Laboratory data

Task: give the experimental result for CsMnI3 (P63/mmc, 10 atoms per cell, diffraction).
Answer: unit cell volume 404 Å³